Simulation summary

1. MnW$_{2}$Ti (F-43m, No. 216), (110) surface plane, slab thickness = 8.6 Å: PBEsol+DMFT electronic heat capacity coefficient γ 23.336 mJ/(mol K²)
2. CuTi$_{6}$Se$_{2}$ (P-62m, No. 189): PBEsol+DMFT electronic heat capacity coefficient γ 14.589 mJ/(mol K²)
3. InPd$_{6}$V (P4/mmm, No. 123): PBEsol+DMFT electronic heat capacity coefficient γ 31.528 mJ/(mol K²)
4. Co$_{3}$Ru$_{2}$, film, in (001) orientation,, roughly 13 Å in thickness, a {110} face of the cubic parent, outermost ruthenium substituted with iridium: PBEsol+DMFT electronic heat capacity coefficient γ 51.00 mJ/(mol K²)
5. MoTa$_{3}$O$_{6}$ (R3, No. 146), same cell size and shape as V$_{3}$MoO$_{6}$: PBEsol+DMFT electronic heat capacity coefficient γ 11.72 mJ/(mol K²)
6. AuCd-type PtMo: PBEsol+DMFT electronic heat capacity coefficient γ 4.236 mJ/(mol K²)
7. Co2HfSi2 (I4/mmm): PBEsol+DMFT electronic heat capacity coefficient γ 7.415 mJ/(mol K²)
8. PdNi2P (Cmcm), (001) surface, 9.7 Å film: PBEsol+DMFT electronic heat capacity coefficient γ 7.708 mJ/(mol K²)
9. CuNi$_{4}$Pt$_{5}$ (P4/mmm, No. 123), (110) surface plane, slab thickness = 3.8 Å: PBEsol+DMFT electronic heat capacity coefficient γ 115.6 mJ/(mol K²)
10. VRh7 (Fm-3m): PBEsol+DMFT electronic heat capacity coefficient γ 23.144 mJ/(mol K²)
11. CoS (I4/m): PBEsol+DMFT electronic heat capacity coefficient γ 5.530 mJ/(mol K²)
12. Ga$_{2}$RhMg$_{3}$ (Immm, No. 71), under uniaxial strain of +1% in the [100] direction: PBEsol+DMFT electronic heat capacity coefficient γ 6.420 mJ/(mol K²)
13. perovskite NiLaO$_{3}$ (R-3c, No. 167), +2.4% axial strain along [1-100] at fixed cross-section: PBEsol+DMFT electronic heat capacity coefficient γ 10.280 mJ/(mol K²) [measured: NiLaO3 (R-3c): Sommerfeld coefficient 11.7 mJ/(mol K²) (on a single crystal)]
14. MoHf$_{2}$ (Cmcm, No. 63), same cell size and shape as Ta$_{2}$Mo: PBEsol+DMFT electronic heat capacity coefficient γ 9.180 mJ/(mol K²)
15. AlWMoTi$_{3}$ (I4/mmm, No. 139): PBEsol+DMFT electronic heat capacity coefficient γ 15.264 mJ/(mol K²)
16. RuPt (P4/mmm), (110) surface, 5.7 Å film: PBEsol+DMFT electronic heat capacity coefficient γ 7.794 mJ/(mol K²)